crystal & symmetry & theory & average volume per atom [Å³/atom] & experiment \\
\hline
PtSnS2 & P1 & r2SCAN+rVV10 & 20 & - \\
orthorhombic InGa5As6 & Pmm2 & DFT (r2SCAN) & 24 & - \\
InAl3P3As & R3m & DFT (r2SCAN) & 22 & - \\
monoclinic GaCuO2 & C2/m & PET-MAD-S 1.6 (machine-learned potential) & 11 & GaCuO2 (R-3m): volume 11.32 Å³/atom (diffraction) \\
CaReN3 & C2/c & DFT (r2SCAN) & 15 & - \\
hexagonal Zr3Rh2NiGa3 & P-62m & hybrid DFT (HSE06) & 16 & - \\
Nb2MoAl & Fm-3m & PET-MAD-S 1.6 (machine-learned potential) & 17 & - \\
tetragonal AgCu2VSe4 & P-42m & mBEEF & 24 & - \\